Simulation summary

- SrMgAl (Imm2): DFT-r2SCAN avg. Bader charge (Sr) 1.26 e, avg. Bader charge (Mg) 0.85 e, avg. Bader charge (Al) -2.10 e
- KIrIO6 (P312): DFT-r2SCAN mean atomic volume 15.7 Å3/atom
- MoCrMn (Imma): r2SCAN + SOC spin-only saturation magnetization μ₀M_s 0.47 T
- Pd3 V1 (Pm-3m): DFT-r2SCAN logarithmic volume derivative of the magnetic moment 1.31, bulk modulus 179 GPa [measured: Pd3 V1 (I4/mmm): bulk modulus 180.3 GPa (ultrasonic sound velocities at 10 MHz)]
- RuC4O4F6 (P-1): r2SCAN+rVV10 bulk-to-shear modulus ratio 1.80, longitudinal sound velocity 2.95 km/s, vt 1.67 km/s, average acoustic velocity 1.85 km/s, Debye temp. 240 K, amorphous limit of the lattice thermal conductivity 0.66 W/(m K)
- V2Pd (P4/nmm), at 2 GPa: PET-OMat-S (machine-learned potential) lowest zone-center optical phonon frequency (negative if imaginary) 85.55 cm-1
- vacancy-ordered double perovskite Cs₂PtBr₆ (Fm-3m): r2SCAN+rVV10 nearest-neighbour Pt–Br distance 2.49 Å, nearest-neighbour Cs–Br distance 3.75 Å
- Cu2 Hg1 S3 Se1 Si1 (Cm), holes: HSE06 + SOC maximum power factor per unit relaxation time (PF/τ) at 300 K 24 ×10¹⁰ W/(m K² s), maximum power factor per unit relaxation time (PF/τ) at 600 K 60 ×10¹⁰ W/(m K² s), maximum power factor per unit relaxation time (PF/τ) at 900 K 84 ×10¹⁰ W/(m K² s)
- Sc3Sb2Te (Immm): DFT-r2SCAN bulk resistivity at room temperature 21.0 micro-ohm cm
- Cl6 Hg1 Na2 Pb1 (R3): r2SCAN+rVV10 electron effective mass m* 1.20 m_e
- Cl1 La1 O2 Pb1 (P2₁/m): DFT-r2SCAN energy separation between the two highest valence bands 0.71 eV
- Rb4CdZnSn2 (C2/m): SG4 (remark: doubtful: the gap is so narrow that the bands may be inverted) hole eff. mass (directional harmonic avg.) 0.919 m_e
- Co2 Ga3 V3 (P-62m): PET-OMat-S (machine-learned potential) (remark: without LO-TO splitting) ω_max(Γ) 286 cm-1
- HfTaO3N (P21): DFT-r2SCAN shear elastic modulus 119 GPa, Young modulus 306 GPa, lateral contraction ratio ν 0.29, ρ_calc 10.5 g/cm³, bulk modulus 239 GPa, universal elastic anisotropy index 0.34
- SrTiO3 (I4/mcm), Au migration by the interstitial mechanism, tetragonal, charge +1: DFT-HSE06 3D migration barrier 1.69 eV
- Fe3 Si1 Y2 (P6₃/mmc): DFT-r2SCAN (remark: doubtful) polycrystalline shear modulus in the Voigt-Reuss-Hill approximation 54.41 GPa, VRH Young's modulus 137.0 GPa, second-order elastic constant C11 169.5 GPa, second-order elastic constant C12 72.52 GPa, second-order elastic constant C13 47.01 GPa, second-order elastic constant C33 180.8 GPa